We ran r²SCAN on Al₂Ru₃Te (space group P4/nmm, No. 129) (remark: the magnetic order is undecided) and found that its largest atomic moment is 0.34 μB, its magnetisation is 0.10 T, its size of the spin polarisation at Fermi level is 22 % and its lead of parallel spins over the best other order is 0.0 meV per magnetic atom.
When AgRuTaO5 (space group P21/c) is calculated with r²SCAN, the largest atomic moment is 0.94 μB, the magnetisation is 0.00 T, the size of the spin polarisation at Fermi level is 0.00 % and the lead of parallel spins over the best other order is -76 meV per magnetic atom.
We ran r²SCAN+U on chromium(III) fluoride (space group P2₁/c, No. 14) and found that its largest atomic moment is 2.39 μB, its magnetisation is 0.00 T and its lead of parallel spins over the best other order is -10 meV per magnetic atom. In the lab, CrF3 (rhombohedral VF3 type, R-3c) shows an ordered moment of 3 μB (for Cr, neutron diffraction).
We ran r²SCAN+rVV10 on Cr₃CaRbCs₃I₁₂ (space group R3̄, No. 148) and found that its largest atomic moment is 3.74 μB, its magnetisation is 0.18 T and its lead of parallel spins over the best other order is 11 meV per magnetic atom.
When SnMnBi₂S₆ (space group P2₁/c, No. 14) is calculated with r²SCAN+rVV10, the largest atomic moment is 4.25 μB, the magnetisation is 0.00 T and the lead of parallel spins over the best other order is -15 meV per magnetic atom.
We ran r²SCAN+U on TaNi₂Ho₃O₉ (space group P2₁/c, No. 14) (remark: 4f moments left out) and found that its largest atomic moment is 1.69 μB and its lead of parallel spins over the best other order is -34.6 meV per magnetic atom.
When V₃Cr₅Ag₄Se₁₆ (space group P2/m, No. 10) is calculated with r²SCAN+rVV10, the largest atomic moment is 2.92 μB, the magnetisation is 0.35 T, the size of the spin polarisation at Fermi level is 55 % and the lead of parallel spins over the best other order is 27 meV per magnetic atom.
When VYH₆ (space group C2/m, No. 12) is calculated with r²SCAN, the largest atomic moment is 1.39 μB, the magnetisation is 0.00 T, the size of the spin polarisation at Fermi level is 0.00 % and the lead of parallel spins over the best other order is -43 meV per magnetic atom.
We ran r²SCAN+rVV10 on Au2MoCO6 (space group P-1) and found that its largest atomic moment is 0.56 μB, its magnetisation is 0.01 T, its size of the spin polarisation at Fermi level is 43 % and its lead of parallel spins over the best other order is -14 meV per magnetic atom.
When Ga₂Mn₅ (space group I4/mmm, No. 139) is calculated with GGA-PBEsol, the largest atomic moment is 1.96 μB, the magnetisation is 0.00 T and the size of the spin polarisation at Fermi level is 0.00 %. As measured, Mn2.5Ga (alloy, D0_22, I4/mmm) has a saturation magnetisation of 0.314 T (film, 300 K, on Cr (001)).
When Al₂MnNiO₆ (space group R3, No. 146) is calculated with r²SCAN+U, the largest atomic moment is 2.67 μB, the magnetisation is 0.13 T and the lead of parallel spins over the best other order is -4 meV per magnetic atom.
We ran r²SCAN on GaCoFeV (space group F4̄3m, No. 216) and found that its largest atomic moment is 1.79 μB, its magnetisation is 0.00 T and its size of the spin polarisation at Fermi level is 0.00 %.
When MnTbAsTe (space group Pmmn, No. 59) is calculated with r²SCAN+rVV10 (remark: 4f moments left out), the largest atomic moment is 3.95 μB, the magnetisation is 0.00 T and the lead of parallel spins over the best other order is -413 meV per magnetic atom.
When Ir₂MgBa₂ (space group C2/m, No. 12) is calculated with r²SCAN+rVV10 (remark: the magnetic order is undecided), the largest atomic moment is 0.23 μB, the magnetisation is 0.00 T, the size of the spin polarisation at Fermi level is 0.00 % and the lead of parallel spins over the best other order is -2 meV per magnetic atom.
When magnetite (iron(II,III) oxide) is calculated with r²SCAN, the largest atomic moment is 3.62 μB, the magnetisation is 0.64 T, the size of the spin polarisation at Fermi level is 100 % and the lead of parallel spins over the best other order is -241 meV per magnetic atom. As measured, Fe3O4 (Fd-3m) has an ordered moment of 3.82 μB (for Fe, A site, polarized neutron diffraction) and a saturation magnetisation of 0.599 T.
We ran r²SCAN+U on Ir₈Cu₈Sr₁₅SbO₄₈ (space group P1, No. 1) (remark: the magnetic order is undecided) and found that its largest atomic moment is 1.13 μB, its magnetisation is 0.08 T and its lead of parallel spins over the best other order is -13 meV per magnetic atom.
We ran r²SCAN on ThFeCH (space group Pmmm, No. 47) and found that its largest atomic moment is 2.14 μB, its magnetisation is 0.00 T, its size of the spin polarisation at Fermi level is 0.00 % and its lead of parallel spins over the best other order is -210 meV per magnetic atom.
We ran r²SCAN on CdEu₃O (space group Pm3̄m, No. 221) and found that its largest atomic moment is 6.75 μB, its magnetisation is 2.05 T, its size of the spin polarisation at Fermi level is 51 % and its lead of parallel spins over the best other order is 20 meV per magnetic atom.
When V3Ni6Al (space group P21/m) is calculated with r²SCAN, the largest atomic moment is 0.66 μB, the magnetisation is 0.00 T, the size of the spin polarisation at Fermi level is 0.00 % and the lead of parallel spins over the best other order is -5 meV per magnetic atom.
We ran r²SCAN on Mo₇Li₅Si₄N₁₈ (space group P3m1, No. 156) (remark: the magnetic order is undecided) and found that its largest atomic moment is 0.13 μB, its magnetisation is 0.03 T, its size of the spin polarisation at Fermi level is 26 % and its lead of parallel spins over the best other order is 0.0 meV per magnetic atom.
When RbFeO2 (space group P-62c) is calculated with r²SCAN, the largest atomic moment is 3.51 μB, the magnetisation is 0.00 T and the lead of parallel spins over the best other order is -416.3 meV per magnetic atom. Measurements on RbFeO2 (Pbca) find an ordered moment of 3.925 μB (for Fe, neutron powder diffraction).
When ZrY₄Si (space group C2/m, No. 12) is calculated with r²SCAN, the largest atomic moment is 0.43 μB, the magnetisation is 0.01 T, the size of the spin polarisation at Fermi level is 13 % and the lead of parallel spins over the best other order is -17 meV per magnetic atom.
We ran r²SCAN on IrPdO₄ (space group P2/m, No. 10) and found that its largest atomic moment is 0.43 μB, its magnetisation is 0.00 T, its size of the spin polarisation at Fermi level is 0.00 % and its lead of parallel spins over the best other order is -33 meV per magnetic atom.
When MnCaF₆ (space group R3̄, No. 148) is calculated with r²SCAN+U (remark: the magnetic order is undecided), the largest atomic moment is 2.49 μB, the magnetisation is 0.32 T and the lead of parallel spins over the best other order is 0.0 meV per magnetic atom.
We ran r²SCAN on WRu₄Sr₈TeO₂₄ (space group P2/m, No. 10) and found that its largest atomic moment is 1.31 μB, its magnetisation is 0.00 T and its lead of parallel spins over the best other order is -54 meV per magnetic atom.
We ran r²SCAN+U on V₃As₂O₉ (space group P4bm, No. 100) (remark: the magnetic order is undecided) and found that its largest atomic moment is 0.71 μB, its magnetisation is 0.06 T and its lead of parallel spins over the best other order is -5.8 meV per magnetic atom.
We ran r²SCAN on RuSnYO₆ (space group Pna2₁, No. 33) and found that its largest atomic moment is 1.49 μB, its magnetisation is 0.00 T and its lead of parallel spins over the best other order is -37 meV per magnetic atom.
When Sn₅CoLi₂ (space group C2, No. 5) is calculated with r²SCAN, the largest atomic moment is 1.33 μB, the magnetisation is 0.00 T and the size of the spin polarisation at Fermi level is 0.00 %.
When Fe₈Mo₄Dy (space group I4/mmm, No. 139) is calculated with r²SCAN (remark: 4f moments left out), the largest atomic moment is 2.80 μB, the magnetisation is 1.13 T, the size of the spin polarisation at Fermi level is 11 % and the lead of parallel spins over the best other order is 111 meV per magnetic atom.
We ran r²SCAN on AlMn₂Sm₂Ge₂Si (space group Amm2, No. 38) (remark: 4f moments left out) and found that its largest atomic moment is 3.67 μB, its magnetisation is 0.00 T, its size of the spin polarisation at Fermi level is 0.00 % and its lead of parallel spins over the best other order is -51.4 meV per magnetic atom.
When TcClF3 (space group I4mm) is calculated with r²SCAN+rVV10, the largest atomic moment is 1.50 μB, the magnetisation is 0.00 T and the lead of parallel spins over the best other order is -77 meV per magnetic atom.
We ran r²SCAN+U+rVV10 on MoLiRb₂Cl₆ (space group Fm3̄m, No. 225) and found that its largest atomic moment is 2.14 μB, its magnetisation is 0.00 T and its lead of parallel spins over the best other order is -4 meV per magnetic atom.